| formula | space group | case | theory | result | expt. |
|---|---|---|---|---|---|
| Cu2NiTeO6 | I2_12_12_1 | - | r2SCAN+U+rVV10 | computed minimum direct energy gap 1.73 eV | - |
| CsAgNpSe3 | Cmcm | - | r2SCAN+rVV10 | computed minimum direct energy gap 0.83 eV; computed E_g (with SOC) 0.66 eV | - |
| LiTaO2 | R3m | - | HSE06 | computed minimum direct energy gap 2.75 eV | - |
| half-Heusler zirconium nickel stannide | F-43m | - | HSE06 | computed minimum direct energy gap 1.23 eV; computed E_g (with SOC) 0.58 eV; computed smallest same-k valence-to-conduction gap with SOC 1.08 eV | smallest direct gap 1.0 eV (half-Heusler, single crystal, optical reflectivity with Kramers-Kronig analysis), band gap 0.46 eV (activation of high-temperature resistivity) |
| palmierite-type tristrontium phosphate | - | - | HSE06 | computed minimum direct energy gap 7.61 eV; computed E_g (with SOC) 7.43 eV | - |
| orthorhombic lanthanum iron oxide | Pnma | on the r2SCAN+U structure | LC-ωPBE | computed minimum direct energy gap 8.89 eV | - |
| Pt3HfO8 | P2/m | - | HSE06 | computed minimum direct energy gap 2.83 eV | - |
| Fr2HCl | R-3m | - | HSE06 | computed minimum direct energy gap 3.98 eV; computed E_g (with SOC) 3.69 eV; computed smallest same-k valence-to-conduction gap with SOC 3.95 eV | - |